Simulation summary

r2SCAN gives chalcopyrite zinc germanium phosphide (space group I-42d) a calculated electronic band gap of 1.44 eV. In experiments on it, the band gap is 2.2 eV.

HSE06 gives BaCaAsF (space group P4/nmm) a calculated electronic band gap of 2.18 eV.

DD-r2SCANH with spin-orbit coupling gives La3GaO6 (space group Cmc2_1) a calculated electronic band gap of 6.49 eV.

HSE06 gives SnSi2Ge3 (space group I-4m2) (+2% uniaxial strain along [001], other dimensions held) a calculated electronic band gap of 0.83 eV.

HSE06 predicts that CuMnBr4 (space group P2) has a calculated electronic band gap of 0.96 eV.

HSE06 gives Sn4TeSeS2 (space group P2/m) a calculated electronic band gap of 0.00 eV.

PBEsol predicts that CsLiSnBr4Cl2 (space group C2) (-2% (001) biaxial strain) has a calculated electronic band gap of 2.19 eV.

HSE06 predicts that Ba3Ta2S8 (space group R-3m) has a calculated electronic band gap of 3.10 eV.

DD-RSH-CAM with spin-orbit coupling gives Ge(SeO4)2 (space group C2/c) a calculated electronic band gap of 7.19 eV.

HSE06 gives MgRu2Si (space group Fm-3m) a calculated electronic band gap of 0.00 eV.

HSE06 predicts that rock-salt SrO (space group Fm-3m) has a calculated electronic band gap of 4.79 eV. As measured, SrO (Fm-3m) has a band gap of 5.8 eV.

HSE06 predicts that CsKMoBr6 (space group F-43m) has a calculated electronic band gap of 0.00 eV.

HSE06 predicts that CeCr4Am3O12 (space group Pm) has a calculated electronic band gap of 2.10 eV.

DD-RSH-CAM gives zinc cyanamide (space group C2/m) a calculated electronic band gap of 4.44 eV. As measured, ZnCN2 (I-42d) has a band gap of 4.32 eV (indirect gap).

HSE06 gives CaGa2Se2S2 (space group Cccm) a calculated electronic band gap of 3.15 eV.

r2SCAN predicts that Ba3Al2 (space group Cmmm) has a calculated electronic band gap of 0.00 eV.

HSE06 gives CsPuSeF2 (space group Cmcm) a calculated electronic band gap of 1.09 eV.

r2SCAN predicts that Rb3K2TlF6 (space group C2/m) has a calculated electronic band gap of 4.69 eV.

r2SCAN predicts that TaV (space group P6_3/mmc) has a calculated electronic band gap of 0.00 eV.

r2SCAN predicts that Co3Pd4 (space group I4/mmm) has a calculated electronic band gap of 0.00 eV.

r2SCAN predicts that Pt3AgAu2 (space group P-3m1) has a calculated electronic band gap of 0.00 eV.

HSE06 gives La3Ti2TaO11 (space group Pmc2_1) a calculated electronic band gap of 4.41 eV.

r2SCAN predicts that CoRuB2 (space group Pmn2_1) has a calculated electronic band gap of 0.00 eV.

GFN1-xTB (tight binding) predicts that Ge3SiC2 (space group Imm2) (at 5 GPa) has a calculated electronic band gap of 0.00 eV.